Values from experiment

## C18H12CuN6S4 (P-1, 41 atoms per cell, 100 K, diffraction)
Experimental results
conventional cell volume: 520 Å³

## PbC2O3N8H2 (C2/c, Z = 4, 293 K, diffraction)
Experimental results
conventional cell volume: 683.3 Å³

## C (Fm-3, 240 atoms per cell, 296 K, diffraction)
Experimental results
conventional cell volume: 2900 Å³

## CaO (Fm-3m, Z = 4, diffraction)
Experimental results
conventional cell volume: 110.9 Å³

## Nb2CS2 (R-3m, hexagonal axes, 15 atoms per cell, diffraction)
Experimental results
conventional cell volume: 236.4 Å³

## FeNi3 (ordered Cu3Au type, Pm-3m, Z = 1)
Experimental results
conventional cell volume: 44.83 Å³

## SnI4 (Pa-3, 40 atoms per cell, diffraction)
Experimental results
conventional cell volume: 1843 Å³

## IrB (WC type, P-6m2, 2 atoms per cell)
Experimental results
conventional cell volume: 19.37 Å³

## SmAlGe (LaPtSi-type tetragonal, I41md, 12 atoms per cell, 300 K, powder XRD)
Experimental results
conventional cell volume: 256.3 Å³

## SrPtAs (modified Ni2In type, P63/mmc, 6 atoms per cell)
Experimental results
conventional cell volume: 140 Å³

## Ba6Sn7S20 (C2/c, Z = 4, 293 K, diffraction)
Experimental results
conventional cell volume: 3601 Å³

## ZrRu (Pm-3m, Z = 1, diffraction)
Experimental results
conventional cell volume: 34.33 Å³

## C5H3NO (P-1, Z = 4, 293 K, diffraction)
Experimental results
conventional cell volume: 446.7 Å³

## RbGeSbO5 (Pna21, Z = 8, diffraction)
Experimental results
conventional cell volume: 964.6 Å³

## Cs2LiNbS4 (P-1, 16 atoms per cell, diffraction)
Experimental results
conventional cell volume: 485.9 Å³

## Mn3ZnH6O10 (R-3, hexagonal axes, Z = 6, diffraction)
Experimental results
conventional cell volume: 1022 Å³

## CuI (α (zincblende), F-43m, Z = 4, high-temperature phase, stable 440-602 C, high-temperature X-ray diffraction)
Experimental results
conventional cell volume: 232.6 Å³

## C3H2O (C2/c, Z = 16, diffraction)
Experimental results
conventional cell volume: 931.9 Å³

## SNF (P-421c, Z = 8, structure refinement)
Experimental results
conventional cell volume: 363.3 Å³

## UPt3 (hexagonal MgCd3-type, P63/mmc, Z = 2)
Experimental results
conventional cell volume: 141 Å³

## HfInAu2 (Fm-3m, Z = 4, diffraction)
Experimental results
conventional cell volume: 276.4 Å³

## NaZr2MnF11 (C2/m, 30 atoms per cell, 293 K, diffraction)
Experimental results
conventional cell volume: 431.2 Å³

## CaC2 (P-1, Z = 1, diffraction)
Experimental results
conventional cell volume: 48.97 Å³

## Ca3Zn3Te2O12 (Ia-3d, 160 atoms per cell, diffraction)
Experimental results
conventional cell volume: 2016 Å³

## CH (P-4n2, 64 atoms per cell, 15 K, diffraction)
Experimental results
conventional cell volume: 539.1 Å³

## Sm4Ga16Co3 (P4/mmm, Z = 1, single crystal, single-crystal X-ray diffraction)
Experimental results
conventional cell volume: 409.7 Å³

## CHO (Pc, Z = 8, 180 K, diffraction)
Experimental results
conventional cell volume: 232.1 Å³

## CeAuSb2 (tetragonal, SDW A phase, P4/nmm, Z = 2, single crystal, 1.7 K, time-of-flight neutron diffraction)
Experimental results
conventional cell volume: 199.3 Å³

## LiTmS2 (α-NaFeO2 type, R-3m, hexagonal axes, 12 atoms per cell, X-ray diffraction)
Experimental results
conventional cell volume: 234.6 Å³

## Fe3Si (D0_3, Fm-3m, 16 atoms per cell)
Experimental results
conventional cell volume: 180.6 Å³

## Bi2Se3 (R-3m, hexagonal axes, 15 atoms per cell, single crystal)
Experimental results
conventional cell volume: 423.9 Å³

## Na2Gd2MgSi4O12F2 (P21/c, 46 atoms per cell, diffraction)
Experimental results
conventional cell volume: 559.2 Å³